{"formula": "KSnVCl6", "sg": "P312", "xc": "DFT-HSE06", "computed Eg^dir [eV]": 1.76, "computed Eg (with SOC) [eV]": 1.71}
{"formula": "CuTe2Br", "sg": "P21/c", "xc": "DFT-HSE06", "computed Eg^dir [eV]": 1.58, "computed Eg (with SOC) [eV]": 1.26, "computed smallest same-k valence-to-conduction gap with SOC [eV]": 1.53, "observed": "optical gap 1.2 eV (single crystal, 298 K, spectral reflectance)"}
{"formula": "rhombohedral germanium selenide", "sg": "R3m", "case": "no spin", "xc": "r2SCAN+rVV10", "computed Eg^dir [eV]": 0.52, "observed": "GeSe (Pnma): smallest direct gap 1.15 eV (single crystal, room-temperature absorption)"}
{"formula": "FeSeBr7", "sg": "Pc", "xc": "r2SCAN+U+rVV10", "computed Eg^dir [eV]": 2.13}
{"formula": "PbO2", "sg": "I4/m", "xc": "DFT-HSE06", "computed Eg^dir [eV]": 1.53, "computed Eg (with SOC) [eV]": 1.38, "computed smallest same-k valence-to-conduction gap with SOC [eV]": 1.54, "observed": "PbO2 (β, P42/mnm): optical gap 1.7 eV"}
{"formula": "cadmium germanium phosphide chalcopyrite", "xc": "DFT-r2SCAN", "computed Eg^dir [eV]": 1.25, "observed": "band gap 1.8 eV (0 K)"}
{"formula": "CsRb3K2As2", "sg": "P3m1", "xc": "r2SCAN+rVV10", "computed Eg^dir [eV]": 0.47}
{"formula": "Ca2Te3O8", "sg": "C2/c", "xc": "DFT-r2SCAN", "computed Eg^dir [eV]": 4.12, "computed Eg (with SOC) [eV]": 4.09}